DFT results

compound & symmetry & case & method & result & observed \\
\hline
tetragonal Ni$_{4}$YCaP$_{4}$ & P4/mmm & - & r2SCAN meta-GGA & energy above hull 0.0 meV/atom; cohesive energy 4.85 eV/atom; states at Fermi level 0.36 per eV per atom; unenhanced Sommerfeld coefficient 8.5 mJ/(mol K²); density 5.79 g/cm³ & - \\
Li4Cu3MnO8 & R-3m & - & r2SCAN+U & energy above hull 52 meV/atom; states at Fermi level 0.26 per eV per atom; unenhanced Sommerfeld coefficient 9.9 mJ/(mol K²); density 4.83 g/cm³ & - \\
monoclinic BaB$_{2}$S$_{4}$ & P2$_{1}$/c & - & r2SCAN meta-GGA & vibrational entropy (50 K) 18.2 J/(mol K); vibrational entropy (100 K) 50.4 J/(mol K); vibrational entropy (200 K) 110.6 J/(mol K); vibrational entropy (298 K) 159.6 J/(mol K); vibrational entropy (600 K) 265.3 J/(mol K); vibrational entropy (1000 K) 350.0 J/(mol K) & - \\
alpha-silver antimony sulfide (AgSbS2) & C2/c & - & r2SCAN meta-GGA & isochoric heat capacity (50 K) 40.4 J/(mol K); isochoric heat capacity (100 K) 65.2 J/(mol K); isochoric heat capacity (200 K) 86.8 J/(mol K); isochoric heat capacity (298 K) 93.2 J/(mol K); isochoric heat capacity (600 K) 98.0 J/(mol K); isochoric heat capacity (1000 K) 99.2 J/(mol K) & - \\
Y8P3Te4S & R-3m & - & r2SCAN+rVV10 & energy above hull 14 meV/atom; cohesive energy 5.52 eV/atom; states at Fermi level 0.32 per eV per atom; unenhanced Sommerfeld coefficient 12.2 mJ/(mol K²); density 5.49 g/cm³; formation energy with spin-orbit coupling -1.856 eV/atom & - \\
Fe2Ni5Al & I4/mmm & - & r2SCAN meta-GGA & energy above hull 23 meV/atom; cohesive energy 4.76 eV/atom; states at Fermi level 0.60 per eV per atom; unenhanced Sommerfeld coefficient 11.36 mJ/(mol K²); density 8.09 g/cm³ & - \\
monoclinic Co$_{4}$Ru$_{3}$NiSi$_{3}$Ge & Pm & - & PBEsol+DMFT & electronic heat capacity coefficient γ 28.09 mJ/(mol K²) & - \\
cubic SnFe$_{2}$Hf & Fm$\bar{3}$m & - & PBEsol+DMFT & electronic heat capacity coefficient γ 1.392 mJ/(mol K²) & - \\
triclinic Cr$_{2}$Mo$_{2}$V$_{5}$ & P$\bar{1}$ & - & r2SCAN meta-GGA & energy above hull 75 meV/atom; cohesive energy 4.62 eV/atom; states at Fermi level 1.05 per eV per atom; unenhanced Sommerfeld coefficient 22.23 mJ/(mol K²); density 7.53 g/cm³ & - \\
hexagonal GaCo$_{3}$Ge$_{2}$ & P6/mmm & - & PBEsol+DMFT & electronic heat capacity coefficient γ 15.870 mJ/(mol K²) & - \\
monoclinic RhCa$_{3}$C$_{4}$ & C2/m & - & r2SCAN meta-GGA & energy above hull 36 meV/atom; cohesive energy 5.54 eV/atom; states at Fermi level 0.27 per eV per atom; unenhanced Sommerfeld coefficient 5.04 mJ/(mol K²); density 3.51 g/cm³ & - \\
trigonal BiB$_{2}$O$_{5}$H & P3$_{1}$ & - & r2SCAN meta-GGA & vibrational entropy (50 K) 13.5 J/(mol K); vibrational entropy (100 K) 36.9 J/(mol K); vibrational entropy (200 K) 82.8 J/(mol K); vibrational entropy (298 K) 125.1 J/(mol K); vibrational entropy (600 K) 232.2 J/(mol K); vibrational entropy (1000 K) 330.3 J/(mol K) & - \\
tetragonal Cu$_{3}$CoSc$_{4}$ & P4/mmm & under biaxial strain of -1.2% in the (001) plane & PBEsol+DMFT & electronic heat capacity coefficient γ 17.968 mJ/(mol K²) & - \\
W & Pm-3n & - & r2SCAN meta-GGA & electron phonon coupling lambda 0.23; three lowest branches share of lambda 12 %; superconducting temperature 0.00 K; superconducting temperature anisotropic 0.00 K; Sommerfeld coefficient with phonon enhancement 0.79 mJ/(K² mol of formula units); states of both spins at Fermi level 0.27 per eV per atom & superconducting temperature = 3.1 K (β); W (bcc, Im-3m): electron–phonon coupling constant = 0.25, Sommerfeld coefficient = 0.9 mJ/(mol K²) \\
tetragonal Pd$_{5}$NiV$_{2}$ & I4/mmm & - & PBEsol+DMFT & electronic heat capacity coefficient γ 144.16 mJ/(mol K²) & - \\
cubic MoV$_{4}$Zr & F$\bar{4}$3m & - & r2SCAN meta-GGA & energy above hull 86 meV/atom; cohesive energy 4.98 eV/atom; states at Fermi level 1.54 per eV per atom; unenhanced Sommerfeld coefficient 21.72 mJ/(mol K²); density 7.10 g/cm³ & - \\
monoclinic Al$_{2}$Rb$_{2}$Sb$_{3}$ & C2/m & - & r2SCAN+rVV10 & vibrational entropy (50 K) 58.1 J/(mol K); vibrational entropy (100 K) 132.3 J/(mol K); vibrational entropy (200 K) 233.1 J/(mol K); vibrational entropy (298 K) 298.2 J/(mol K); vibrational entropy (600 K) 417.2 J/(mol K); vibrational entropy (1000 K) 506.1 J/(mol K) & - \\
KIO4 & I41/a & - & r2SCAN meta-GGA & vibrational entropy (50 K) 19.8 J/(mol K); vibrational entropy (100 K) 56.4 J/(mol K); vibrational entropy (200 K) 116.4 J/(mol K); vibrational entropy (298 K) 160.2 J/(mol K); vibrational entropy (600 K) 250.2 J/(mol K); vibrational entropy (1000 K) 322.2 J/(mol K) & standard entropy = 175.7 J/(mol K) (298 K) \\
orthorhombic WRuO$_{5}$ & Amm2 & under biaxial strain of +1.5% in the (100) plane & PBEsol+DMFT & electronic heat capacity coefficient γ 5.873 mJ/(mol K²) & - \\
trigonal Nb$_{2}$EuRa$_{3}$O$_{9}$ & P$\bar{3}$m1 & - & r2SCAN meta-GGA & energy above hull 0.0 meV/atom; cohesive energy 6.14 eV/atom; states at Fermi level 0.26 per eV per atom; unenhanced Sommerfeld coefficient 9.0 mJ/(mol K²); density 8.16 g/cm³; formation energy with spin-orbit coupling -3.138 eV/atom & - \\
pyrochlore neodymium stannate (Nd2Sn2O7) & - & - & r2SCAN meta-GGA & isochoric heat capacity (50 K) 35 J/(mol K); isochoric heat capacity (100 K) 92 J/(mol K); isochoric heat capacity (200 K) 174 J/(mol K); isochoric heat capacity (298 K) 216 J/(mol K); isochoric heat capacity (600 K) 256 J/(mol K); isochoric heat capacity (1000 K) 267 J/(mol K) & - \\
γ-tellurium dioxide (TeO2) & - & - & harmonic phonons in HSE06 (as a correction to r2SCAN's) & vibrational entropy at 298 K by HSE06 70.8 J/(mol K); harmonic heat capacity at 298 K by HSE06 58.2 J/(mol K); ratio of the lowest phonon gap's upper edge to its lower (1 if there is no gap) by HSE06 1.08; highest phonon at Γ without the LO shift by HSE06 843 cm⁻¹; most imaginary phonon (negative, or 0 if there is none) by HSE06 0 cm⁻¹; lowest optical phonon at Γ (negative if imaginary) by HSE06 53 cm⁻¹ & TeO2 (P41212): standard entropy = 73.7 J/(mol K) (298 K), heat capacity = 16 cal/(mol K) (298 K); TeO2 (alpha-TeO2 tetragonal, P41212): highest zone-centre phonon = 784 cm⁻¹ (single crystal, polarized Raman) \\
rhombohedral Al$_{4}$Pt$_{2}$Ti & R$\bar{3}$m & under biaxial strain of -1.5% in the (11$\bar{2}$0) plane & PBEsol+DMFT & electronic heat capacity coefficient γ 21.392 mJ/(mol K²) & - \\
orthorhombic AlPt$_{5}$Sc$_{2}$ & Pbam & - & r2SCAN meta-GGA & energy above hull 3 meV/atom; cohesive energy 6.21 eV/atom; states at Fermi level 0.58 per eV per atom; unenhanced Sommerfeld coefficient 10.96 mJ/(mol K²); density 14.34 g/cm³; formation energy with spin-orbit coupling -1.167 eV/atom & - \\
rock-salt calcium selenide (CaSe) & Fm$\bar{3}$m & - & r2SCAN meta-GGA & mean linear thermal expansion coefficient at 300 K 14.09 10⁻⁶/K; mean Grüneisen parameter at 300 K 1.462; heat capacity at constant pressure at 300 K 48.40 J/(mol K); entropy at 298.15 K 68.98 J/(mol K) & heat capacity = 11.5 cal/(mol K) (298.15 K), standard entropy = 67 J/(mol K) (B1, 298.15 K) \\
rhombohedral HfTiCN & R3m & - & PBEsol+DMFT & electronic heat capacity coefficient γ 3.164 mJ/(mol K²) & - \\
orthorhombic FeMn$_{5}$ & Cmmm & - & r2SCAN meta-GGA & vibrational entropy (50 K) 10.8 J/(mol K); vibrational entropy (100 K) 49.2 J/(mol K); vibrational entropy (200 K) 124.8 J/(mol K); vibrational entropy (298 K) 178.2 J/(mol K); vibrational entropy (600 K) 279.0 J/(mol K); vibrational entropy (1000 K) 354.6 J/(mol K) & - \\
orthorhombic MnBiS$_{2}$Cl & Pnma & - & r2SCAN meta-GGA & vibrational entropy (50 K) 26.5 J/(mol K); vibrational entropy (100 K) 68.5 J/(mol K); vibrational entropy (200 K) 135.5 J/(mol K); vibrational entropy (298 K) 181.0 J/(mol K); vibrational entropy (600 K) 265.5 J/(mol K); vibrational entropy (1000 K) 328.5 J/(mol K) & - \\
orthorhombic Pt$_{3}$Ba$_{2}$Si$_{5}$ & Ibam & - & r2SCAN meta-GGA & energy above hull 92 meV/atom; cohesive energy 5.20 eV/atom; states at Fermi level 0.30 per eV per atom; unenhanced Sommerfeld coefficient 7.1 mJ/(mol K²); density 8.49 g/cm³; formation energy with spin-orbit coupling -0.744 eV/atom & - \\
hexagonal SnPtHo & P$\bar{6}$2m & - & r2SCAN meta-GGA & vibrational entropy (50 K) 19.2 J/(mol K); vibrational entropy (100 K) 53.4 J/(mol K); vibrational entropy (200 K) 99.6 J/(mol K); vibrational entropy (298 K) 128.1 J/(mol K); vibrational entropy (600 K) 179.7 J/(mol K); vibrational entropy (1000 K) 217.8 J/(mol K) & - \\
SrCuIn4 & Cmcm & - & r2SCAN meta-GGA & energy above hull 7 meV/atom; cohesive energy 2.89 eV/atom; states at Fermi level 0.29 per eV per atom; unenhanced Sommerfeld coefficient 4.14 mJ/(mol K²); density 6.95 g/cm³ & - \\
tetragonal AuV & P4/nmm & at 4 GPa & PBEsol+DMFT & electronic heat capacity coefficient γ 15.796 mJ/(mol K²) & - \\